Simulation summary

Task: estimate the DFT-r2SCAN result for GeF4 (I-43m, #217).
Answer: calculated E_gap 6.50 eV

Experiment gives AgBr (Fm-3m) a volume of 24.07 Å³/atom (diffraction).
Q: What does DFT-PBEsol give for rock-salt AgBr (Fm-3m, #225)?
A: The V/N is 22.8 Å³/atom.

Q: What does DFT-r2SCAN give for Cs2CoMnS4 (C2/c, #15)?
A: The mass per unit volume is 3.62 g/cm^3, the energy relative to competing phases is -17 meV atom⁻¹ and the cohesive energy is 3.70 eV atom⁻¹.

Q: What does SevenNet-l3i5 (machine-learned potential) give for HfCoSi2 (Pmma, #51)?
A: The frequency of the lowest Γ-point optical mode (negative values denote imaginary frequencies) is 68.71 cm^-1.

As measured, TlInS2 (monoclinic layered, C2/c) has a smallest direct gap of 2.28 eV (300 K, optical measurements).
Task: estimate the r²SCANh result for TlInS2-II.
Answer: calculated smallest direct gap 2.12 eV, mass per unit volume 6.60 g/cm^3 and energy relative to competing phases -15 meV atom⁻¹

Q: What does DFT-HSE06 give for Na2SrTa2O7 (I4/mmm, #139)?
A: The calculated E_gap is 3.74 eV.

As measured, ZnTe (F-43m) at ambient pressure has a band gap of 2.26 eV.
Q: What does PW91 give for zinc-blende ZnTe (at 3 GPa)?
A: The calculated smallest valence-to-conduction band gap at the same k-point is 1.536 eV.

Q: What does HSE06+D3(BJ) give for B2NP (Cm, #8) (+1.5% uniaxial strain along [010]) (remark: doubtful: the step to a band edge, which was taken from another method's bands, may not hold here)?
A: The calculated E_gap is 0.00 eV.

Q: What does DFT-PBEsol give for HfZrGeSi (P4/mmm) (remark: without LO-TO splitting)?
A: The highest optical phonon frequency at Γ is 349 cm^-1.

Q: What does DFT-r2SCAN give for a scandium atom occupying a hafnium lattice site in Hf2ON2 (Iba2, #45)?
A: The acceptor emission bandwidth at RT is 0.42 eV and the Huang–Rhys parameter S of the defect center is 8.0.

Task: estimate the G0W0 from r²SCAN result for KInBr2 (Pnma, #62) (gap: G0W0, wavelength: 589, thickness: 500).
Answer: calculated G0W0 band gap to which the spectrum is shifted 4.12 eV

Task: estimate the PBE+D3(BJ) result for BiSb3Sn4O14 (R-3m, #166).
Answer: calculated smallest valence-to-conduction band gap at the same k-point 2.210 eV

Task: estimate the DFT-PBEsol result for AlBP2 (R3m, #160).
Answer: V/N 15.9 Å³/atom

Task: estimate the DFT-r2SCAN result for PdTa2S6 (C2/m, #12).
Answer: mass per unit volume 5.92 g/cm^3, energy relative to competing phases -29 meV atom⁻¹ and cohesive energy 5.17 eV atom⁻¹

Q: What does DFT (LDA) give for the (001) surface of orthorhombic PtSi (Pnma) (8.9 Å film)?
A: The electronic DOS in a window of about ±0.2 eV centered on the Fermi energy is 0.433 states/eV per atom.

Task: estimate the DFT-HSE06 result for Mg2PbP2 (P-3m1).
Answer: calculated E_gap 0.90 eV

Task: estimate the DFT-PBE result for murdochite-type Mg6MnO8 (remark: doubtful).
Answer: orientationally averaged effective hole mass (harmonic average) 6.125 m_e and largest on-site spin moment 2.507 μ_B

Task: estimate the r²SCAN+rVV10 result for Ac6OsI10 (P-1, #2).
Answer: mass per unit volume 6.09 g/cm^3, energy relative to competing phases 11 meV atom⁻¹, cohesive energy 4.19 eV atom⁻¹ and density of states at the Fermi level 0.00 per eV per atom

Measurements on Si3N4 (P63/m) find a thermal conductivity of 29 W/(m K) (ceramic, hot-pressed sintered body), a thermal conductivity of 69 W/(m K) (in the basal plane, 300 K) and a thermal conductivity of 180 W/(m K) (β, single crystal, along c, single grain within a sintered ceramic, thermoreflectance microscopy).
Q: What does DFT-PBEsol give for β-Si3N4 (P6_3/m, #176) (started as P63/m)?
A: The frequency of the lowest Γ-point optical mode (negative values denote imaginary frequencies) is 174.2 cm^-1, the average lattice thermal conductivity at 300 K is 157.8 W/(m·K), the in-plane (⊥ c) lattice thermal conductivity at 300 K is 106.2 W/(m·K), the lattice thermal conductivity κL along c at 300 K is 261.0 W/(m·K) and the average κL at 300 K (isotopically pure) is 164.8 W/(m·K).

Q: What does DFT-r2SCAN give for CsCl-type LaIn (Pm-3m, #221)?
A: The mass per unit volume is 6.79 g/cm^3, the cohesive energy is 3.81 eV atom⁻¹ and the density of states at the Fermi level is 0.43 per eV per atom.

Task: estimate the DFT-HSE06 result for MgBeO2 (Cmc2_1, #36).
Answer: magnetic moment per atom 0.00 Bohr magnetons per atom

Task: estimate the AMSET (r²SCAN's bands fitted to HSE06's, with spin-orbit coupling) result for SrCu2O2 (I4_1/amd, #141) (temperature: 300, bands: hse06, carriers: holes, doping: 19).
Answer: S (AMSET, p = 10¹⁹ cm⁻³, T = 300 K) 446 uV/K

Q: What does rev-vdW-DF2 give for Si2BrF7 (Cm)?
A: The calculated E_gap is 5.07 eV.

Q: What does r²SCAN+U give for K2FeVO5 (P2_1, #4)?
A: The mass per unit volume is 2.67 g/cm^3 and the energy relative to competing phases is 37 meV atom⁻¹.

Task: estimate the DFT-PBE result for Hf4Os7Ge6 (Im-3m, #229).
Answer: mass per unit volume 15.02 g/cm^3, energy relative to competing phases 10 meV atom⁻¹, cohesive energy 6.70 eV atom⁻¹ and density of states at the Fermi level 0.08 per eV per atom

Q: What does r²SCAN+rVV10 give for MgGeSb2 (P-4m2, #115)?
A: The magnetic moment per atom is 0.00 Bohr magnetons per atom.

In experiments on unstrained GaAs (F-43m), the volume is 22.59 Å³/atom (diffraction).
Q: What does DFT-PBEsol give for ZB GaAs (+1.5% biaxial strain in the (001) plane)?
A: The V/N is 23.1 Å³/atom.

Task: estimate the r²SCAN+D4 result for TaNbSe (P4/nmm, #129).
Answer: resistivity–mean free path product along the least favorable axis 33.6 10⁻¹⁶ Ω m² and average in-plane plasma frequency 3.42 eV

Task: estimate the DFT-r2SCAN result for LiMn3Co3P4 (P-6m2, #187).
Answer: V/N 12.0 Å³/atom

When Zn2NCl (Pna21) is measured, the band gap is 3.21 eV.
Q: What does DFT-HSE06 give for Zn2NCl (R-3m)?
A: The calculated E_gap is 1.65 eV.

Task: estimate the r²SCAN+rVV10 result for AuScSe2 (R-3m, #166).
Answer: lowest zone-center optical phonon frequency 56 cm^-1 and top of the phonon spectrum at Γ with the LO–TO correction applied 319 cm^-1

Q: What does r²SCAN+D4 give for SiH3F3·H2O (P2_1, #4)?
A: The energy relative to competing phases is 193 meV atom⁻¹.